[DFT-HSE06] Mg2InSbN4 (Pmn21), N vacancy, site 4b at 0.24 0.83 0.12: (+2/+1) level relative to the valence band maximum = 0.17 eV, (+2/+1) level's depth below the conduction band minimum = 2.08 eV, (+1/0) level relative to the valence band maximum = 2.21 eV, (+1/0) level's depth below the conduction band minimum = 0.03 eV
[r2SCAN+rVV10 with HSE06 band edges] monoclinic rhenium iodide (ReI₃) (P2₁/m, No. 11), bromine on the iodine site (Br_I), site 2e at 0.46 0.25 0.56, in equilibrium with the phases into which the crystal would decompose: formation energy E_f of the defect with charge 0 for a Fermi level at the top of the valence band = 0.53 eV
[DFT-r2SCAN] delta-BiB₃O₆: Froehlich coupling parameter of the electron polaron = 4.43, Eb (electron polaron) = 279 meV, polaron mass for electrons = 6.4 m_e, averaged LO-phonon energy ELO = 59 meV
[DFT-r2SCAN] LaPtAl (Pbcm): interband contribution to ε2 at 0.5 eV = 57, interband contribution to ε2 at 0.75 eV = 45, interband contribution to ε2 at 1 eV = 35, interband contribution to ε2 at 1.25 eV = 33, interband contribution to ε2 at 1.5 eV = 26, interband contribution to ε2 at 2 eV = 19
[r2SCAN+rVV10] orthorhombic Pd₃Te₂(010) on a cubic Mg₂GeO₄(110) substrate: closest atomic contact across the interface = 2.05 angstrom
[DFT-r2SCAN] triclinic Ag-Ga-Al compound Ag₂Ga₄Al₃ (P1̄, No. 2): average volume per atom = 18 Å^3/atom
[DFT-HSE06] orthorhombic MgBaTe₂O₇ (Ama2, No. 40), chlorine on the oxygen site (Cl_O), site 8c at 0.01 0.34 0.81: (+1/-1) level relative to the valence band maximum = 2.59 eV, (+1/-1) level's depth below the conduction band minimum = 1.23 eV
[DFT-r2SCAN] tetragonal Ta-Co compound Ta₂Co (I4/mcm, No. 140), at 600 K (remark: metallic, and in good metals electrons carry most of the heat; by r2SCAN, their part is 15 W/(m K) at 300 K; the lattice part leaves out scattering by electrons, so may be too high): a-axis lattice thermal conductivity = 6.9 W/(m K), LTC along the b-axis = 6.9 W/(m K), lattice thermal conductivity along the c axis = 13 W/(m K)
[r2SCAN+rVV10] trigonal BaMg₂Bi₂(0001) on a cubic AlAs(110) substrate: ideal work of separation = 0.77 J m⁻², closest atomic contact across the interface = 2.54 angstrom, interface dipole = -1.10 eV
[r2SCAN+U+rVV10] triclinic barium manganese tin bromide (BaMnSn₂Br₈) (P1̄, No. 2): effective mass of holes in a direction inclined at 15° to [111̄] = 1.8 m_e, effective mass of holes in a direction inclined at 12° to [11̄1̄] = 2.5 m_e, effective mass of holes in a direction inclined at 18° to [101] = 14 m_e
[DFT-r2SCAN] tetragonal W-Fe compound W₅Fe (P4/mmm, No. 123): lowest optical phonon frequency at Γ (imaginary shown as negative) = 89.44 cm-1
[DFT-r2SCAN] trigonal Ni-Au-Cu-Sn compound Ni₂AuCuSn₄ (P3̄m1, No. 164): density ρ = 9.511 g/cm^3, ⟨dNN⟩ = 2.583 angstrom, lattice parameter a = 4.068 angstrom, c-axis lattice parameter = 10.39 angstrom, ⟨d⟩ from the Ni site to its 8 NNs = 2.609 angstrom
[DFT-HSE06] monoclinic Hg₃O₂Cl₂ (P2₁/c, No. 14): electronic part of the relative permittivity (εel) = 4.88, optical index n = 2.21, n_max − n_min = 0.080, sub-bandgap reflectance = 0.142, clamped-ion polarisability = 18.7 Å³ per formula unit
[DFT-r2SCAN] cubic Sc₂O₃, nitrogen–aluminum defect pair (N_O–Al_Sc): metastable (+2/+1) level relative to the valence band maximum = 1.46 eV, metastable (+1/0) level relative to the valence band maximum = 1.02 eV
[DFT-r2SCAN] SmNbO4 (C2/c): Sm 5d orbital occupancy per atom = 1.1, occupied Sm 5d band centre relative to the VBM = -2.78 eV, Nb 4d orbital occupancy per atom = 2.6, occupied Nb 4d band centre relative to the VBM = -3.31 eV, O 2p orbital occupancy per atom = 4.8, occupied O 2p band centre relative to the VBM = -2.02 eV
[DFT-HSE06] CeTe2 (Immm): calculated Eg = 0.0 eV
[DFT-r2SCAN] VPt2 on Ga2AsSb(110): interfacial energy = 0.50 J m⁻²
[DFT-r2SCAN] orthorhombic palladium fluoride (PdF₄) (Fdd2, No. 43) (remark: without LO-TO splitting): ω_max(Γ) = 669 cm-1
[DFT-r2SCAN] β-TiAl₂O₅: Froehlich coupling parameter of the electron polaron = 3.90, Eb (electron polaron) = 383 meV, polaron mass for electrons = 7.3 m_e, Fröhlich coupling constant α for holes = 2.48, Eb (hole polaron) = 240 meV, polaron-renormalized hole effective mass = 2.0 m_e
[DFT-r2SCAN] orthorhombic Nb-Pt compound NbPt₂ (Immm, No. 71), (001) surface, Pt-terminated, with Nb beneath: vacuum work function = 5.2 eV
[r2SCAN+rVV10] triclinic ScPSe₂S₂ (P1̄, No. 2), at 300 K: a-axis lattice thermal conductivity = 3.4 W/(m K), LTC along the b-axis = 2.4 W/(m K), lattice thermal conductivity along the c axis = 0.84 W/(m K)
[r2SCAN+SOC] tetragonal sodium copper indium telluride (NaCuIn₂Te₄) (I4̄, No. 82): SO split-off energy = 0.52 eV, magnitude of the valence-band spin splitting = 5 meV, spin-splitting parameter α of the valence band = 0.20 eV Å, conduction-electron spin splitting = 0.00 meV, spin-splitting parameter α of the conduction band = 0.06 eV Å
[PET-OMAD-S (machine-learned potential)] CaMg4Ge3 (P4/mmm): average volume per atom = 22 Å^3/atom
[DFT-r2SCAN] rhombohedral zinc oxide (ZnO) (R3m, No. 160): highest phonon frequency ω_max = 564 cm-1, highest long-wavelength LO phonon frequency ωLO = 564 cm-1, mean phonon frequency = 318 cm-1, Debye temperature from the first moment of the phonon density of states = 611 K, width of the largest phonon bandgap = 115 cm-1, zero-point energy (ZPE) = 59.2 meV per atom; vs experimental value: ZnO (P63mc): Debye temperature = 440 K (calorimetric, adiabatic calorimetry below 20 K); ZnO (wurtzite, P63mc): zone-centre LO phonon = 583 cm⁻¹ (E1, bulk, Raman)
[r2SCAN+rVV10] orthorhombic francium platinum sulfide (Fr₂Pt₃S₄) (Fmmm, No. 69): E_form = -0.9 eV per atom
[DFT-r2SCAN] orthorhombic Hf₃CP (Cmcm, No. 63): K0 = 180 GPa
[r2SCAN+rVV10] trigonal Sr₉Sb₃N₂ (P3̄m1, No. 164): calculated Eg = 0.0 eV
[DFT-PBEsol] triclinic lithium molybdenum oxide (Li₄MoO₅) (P1̄, No. 2), bromine on the oxygen site (Br_O) (site 2 of 5), 1 in 20: substitutional energy = 3.6 eV
[DFT-r2SCAN] hexagonal scandium iridium arsenide (Sc₆IrAs₂) (P6̄2m, No. 189), (101̄0) surface, 19.0 Å film: surface energy σ = 0.9 J m⁻²
[r2SCAN+rVV10] CaLaBi (I4/mmm): Ca–Bi nearest-neighbor distance = 3.23 angstrom, shortest La–La bond length = 3.32 angstrom
[r2SCAN+rVV10] R-3c LaAlO3(11-20) on F-43m InP(110): ideal work of separation = 0.830 J m⁻², closest atomic contact across the interface = 2.17 angstrom, interface dipole = -0.419 eV
[rVV10] triclinic C₃₆H₃₀N₄ (P1̄, No. 2): lowest optical phonon frequency at Γ (imaginary shown as negative) = 48.65 cm-1